Simulation summary

## NbWCr4 in F-43m
r²SCAN results
absorption of a small sphere in water (400 to 700 nm): 8.0 μm²/μm³
absorption of a small sphere in water (700 to 1350 nm): 3.0 μm²/μm³

## ZrVSi2O7 in C2
r²SCAN+U results
remark: without LO-TO splitting
highest zone-center phonon frequency: 1182 cm-1

## α-SnSe in Pnma
r²SCANh results
computed smallest direct gap: 1.556 eV
measured: smallest direct gap = 1.07 eV (orthorhombic (GeS-type, Pnma), single crystal, 20 K, photoreflectance)

## Ca2TiIrO6 in P21/c
r²SCAN results
shear modulus: 77 GPa

## BaAl2Te4 in P4/nbm, electrons
r²SCAN with spin–orbit coupling results
Seebeck coefficient at 600 K (doping 1e+18 per cm³): -444 μV/K
Seebeck coefficient at 600 K (doping 1e+19 per cm³): -252 μV/K
Seebeck coefficient at 600 K (doping 1e+20 per cm³): -108 μV/K

## C30H28Cu2N6O12 in P-1
r²SCAN+rVV10 results
field gradient Vzz (Cu): -12.6 ×10²¹ V/m²
field gradient's asymmetry (Cu): 0.69
quadrupole coupling size (Cu): 67.1 MHz
highest NQR line (Cu): 36.1 MHz

## LaPtAg2 in Cmcm
r²SCAN results
interband ε2 (3 eV): 11
interband ε2 (5 eV): 6.4

## VPd12Ag3 in P4/mmm, neutral vanadium-on-silver antisite (site 1 of 2), 32-atom simulation cell
PBEsol results
remark: doubtful
net spin moment of the cell: 0.725 μB

## GeBiTe2Se in C2, biaxial ε∥ = -1%, (001) plane
LDA results
energy relative to the unstrained cell: 1.366 meV/atom
mean in-plane stress, positive in tension: -0.717 GPa

## CS2 in P42/mnm, at 1.5 GPa
rVV10 results
computed band gap: 2.18 eV

## Na2Pb3PuS6 in C2/m
r²SCAN+rVV10 results
electron density of states mass: 9.6 m_e
effective density of conduction states at 300 K: 7.4e+20 per cm³
distance to the next conduction band of its spin: 0.16 eV
hole mass: 0.85 m_e
hole density of states mass: 1.4 m_e
effective density of valence states at 300 K: 4e+19 per cm³

## FeSbTe in P21/c
r²SCAN results
bulk modulus: 72 GPa

## TiVInC in P-6m2
PBEsol+DMFT results
largest lasting moment of a d shell in the paramagnet: 0.298 μB
largest instantaneous moment of a d shell: 1.839 μB
mass enhancement of the quasiparticles: 1.267

## RuAs3 in P-1
r²SCAN shifted to the HSE06 gap results
refractive index at 589 nm (at 11° from a): 4.77
refractive index at 589 nm (nearly perpendicular to the ac plane): 4.98
refractive index at 589 nm (at 14° from c): 5.18

## NaGaP2Se6 in P-31c
r²SCAN+rVV10 results
energy above hull: 0.0 meV/atom
cohesive energy: 3.22 eV/atom
density: 4.29 g/cm³

## Ti2NbPd in P4/mmm, neutral Nb-on-Ti antisite, 32-atom cell, from the pure elements
SevenNet-0 (machine-learned potential) results
formation energy: 0.32 eV